First-principles data

compound	symmetry	case	experiment	theory	remark	result
hexagonal Ag1 Sn1 Yb1	P-6m2, No. 187	-	-	r2SCAN	-	mass density 9.30 g/cm³; formation energy with respect to competing phases -54 meV per atom; energy of cohesion 3.30 eV atom⁻¹; DOS at EF 0.82 per eV per atom
Sr3H2(BH4)2F2	P21/c	-	-	r2SCAN	-	theoretical minimum direct band gap 3.70 eV
fcc Cu	-	(001) plane strained biaxially by -1.5%	-	SevenNet-0 (machine-learned potential)	-	E_strained − E_unstrained 2.190 meV per atom; mean biaxial stress (tension positive) -2.070 GPa
NbVS4Br4	C2	-	-	r2SCAN+rVV10	-	V/N 24 Å³ per atom
cubic S1 Sb1 Se1 Tl1	F-43m, No. 216	-	-	PBE	-	V/N 28 Å³ per atom
wurtzite CdSe	-	at 1 GPa	CdSe (P63mc) at ambient pressure: thermal conductivity 7.2 W/(m K) (polycrystal, 295 K, less the electrons' part, laser flash); CdSe (hexagonal, P63mc) at ambient pressure: thermal conductivity 6.9 W/(m K) (single crystal, along c); CdSe (hexagonal, point group 6mm, P63mc) at ambient pressure: thermal conductivity 6.2 W/(m K) (single crystal, in the basal plane, 293 K)	PET-MAD-S 1.6+D3(BJ) (machine-learned potential)	-	κl,avg (300 K) 5.702 W/m-K; lattice thermal conductivity perpendicular to the c axis at 300 K 5.448 W/m-K; lattice thermal conductivity in the c direction at 300 K 6.209 W/m-K; mean κ_lat of the monoisotopic crystal at T = 300 K 5.839 W/m-K
cubic La3 Se3 Sn1 Sr1	Pm-3m, No. 221	-	-	r2SCAN+rVV10	-	mass density 5.82 g/cm³; energy of cohesion 5.25 eV atom⁻¹; DOS at EF 0.32 per eV per atom
A-type Lu2O3	P-3m1	-	Lu2O3 (Ia-3): formation enthalpy -449.8 kcal/mol (298 K)	HSE06	-	formation enthalpy -3.6 eV atom⁻¹
orthorhombic Bi1 Dy1 Pb1 S4	Pnma, No. 62	-	-	r2SCAN	-	mass density 6.57 g/cm³; formation energy with respect to competing phases -3 meV per atom
PbThF6	P21/m	-	-	r2SCAN+rVV10	-	mass density 8.27 g/cm³; energy of cohesion 5.64 eV atom⁻¹
2H-CuScO2	-	-	volume 12.79 Å³/atom (300 K, diffraction)	rigid-ion Morse (force field)	-	V/N 13 Å³ per atom
Na3LuCl6	P21/c	-	-	r2SCAN+rVV10	-	mass density 3.19 g/cm³; formation energy with respect to competing phases -6 meV per atom; energy of cohesion 3.93 eV atom⁻¹
orthorhombic C1 Hg4 Sc3	Immm, No. 71	-	-	r2SCAN	-	V/N 20 Å³ per atom
TaRuRhCu	P4mm	-	-	PET-OMat-S (machine-learned potential)	-	min. optical phonon freq. at Γ (imag. as negative) 96.77 cm^-1
orthorhombic O6 W1 Y2	P2_12_12_1, No. 19	NM calculation	O6 W1 Y2 (P21/m): density 6630 kg/m³	r2SCAN	-	mass density 6.29 g/cm³; energy of cohesion 7.00 eV atom⁻¹
monoclinic Cd4 Tm2 Zn3	C2/m, No. 12	-	-	r2SCAN	4f moments left out	magnetization M 0.0 Bohr magnetons per atom
alpha-LiAlO2	R-3m	+2.4% biaxial strain in the (0001) plane, other dimensions held	unstrained LiAlO2 (phase not stated): refractive index 1.606 (at 589 nm, along c)	PBEsol	-	min. optical phonon freq. at Γ (imag. as negative) 228.0 cm^-1; ⟨ε∞⟩ 3.155; direction-averaged n(0) 1.776; Δn (ne − no) -0.071
wurtzite AlN	-	at 4 GPa	AlN (wurtzite, P63mc) at ambient pressure: band gap 6.2 eV (300 K, direct)	HSE06	-	theoretical bandgap energy 5.7 eV
orthorhombic As1 Cd1 P1	I2_12_12_1, No. 24	-	-	r2SCAN+rVV10	-	formation enthalpy -0.1 eV atom⁻¹
orthorhombic Mg1 Si1 Yb1	Pnma, No. 62	-	-	r2SCAN	-	formation enthalpy -0.5 eV atom⁻¹
zinc blende ZnSe	-	at 0.5 GPa	ZnSe (F-43m) at ambient pressure: volume 22.55 Å³/atom (diffraction)	Stillinger-Weber (force field)	-	V/N 23 Å³ per atom
hexagonal B1 N1	P-6m2, No. 187	-	B1 N1 (F-43m): volume 5.91 Å³/atom (diffraction)	r2SCAN+D3(BJ)	-	V/N 6 Å³ per atom
rhombohedral I1 S1 Sm1	R-3m, No. 166	-	density 5.27 g/cm³ (rhombohedral, X-ray density)	r2SCAN+rVV10	-	mass density 5.25 g/cm³; formation energy with respect to competing phases -6 meV per atom
orthorhombic Ge1 Hf2 O8 Si1	Imm2, No. 44	-	-	PBE	doubtful: it includes the strain energy of another functional's geometry	formation enthalpy -2.6 eV atom⁻¹
orthorhombic ordered Ga0.5Al0.5N	Pna2_1, No. 33	-	-	HSE06	-	theoretical bandgap energy 4.4 eV
tetragonal ordered CaBr0.5Cl1.5	P4_2nm, No. 102	-	-	r2SCAN+rVV10	-	V/N 26 Å³ per atom
LiMn2O4	Imma	-	LiMn2O4 (spinel, Fd-3m): density 4.2 g/cm³	r2SCAN+U+rVV10	-	mass density 4.30 g/cm³
cubic N4 Nb1 Ti3	Pm-3m, No. 221	-	-	PBEsol	-	min. optical phonon freq. at Γ (imag. as negative) 198.2 cm^-1
HgBeCl3	C2/m	-	-	the Bethe-Salpeter equation (on r2SCAN's bands)	-	Bethe-Salpeter binding energy Eb of the first singlet exciton 1.066 eV; first bright exciton energy above S1 0.000 meV; energy difference ΔE between the first non-dark singlet state and the lowest singlet state 0.000 meV; total oscillator strength per unit volume of the lowest-energy bright exciton 4.06 per nm³; oscillator strength f of the lowest-energy bright exciton, maximized over light polarization 12.2 per nm³; E(S1) − E(T1) 550.0 meV
trigonal Hg3 Se2 Te1	P3m1, No. 156	-	-	LDA	without LO-TO splitting	highest optical phonon frequency at Γ 179 cm^-1
tetragonal Cr1 Fe1 O6 W1	P-42_1m, No. 113	-	-	PBE+U	-	theoretical minimum direct band gap 1.60 eV
MgWO4	C2	-	MgWO4 (wolframite, P2/c): highest zone-centre phonon 916.8 cm⁻¹ (single crystal, Raman scattering)	r2SCAN	-	frequency of the highest optical mode at q = 0 neglecting LO–TO splitting 970 cm^-1; Raman shift of the strongest line from 120 to 400 cm⁻¹ 157 cm^-1; Raman scattering efficiency of the strongest peak in the 120–400 cm⁻¹ range 643.8 10⁻⁹ per cm and steradian; total Raman scattering efficiency in the 120–400 cm⁻¹ range (excluding LO modes) 1337.5 10⁻⁹ per cm and steradian; integrated intensity of the strongest Raman peak between 120 and 400 cm⁻¹ relative to the whole spectrum 28 %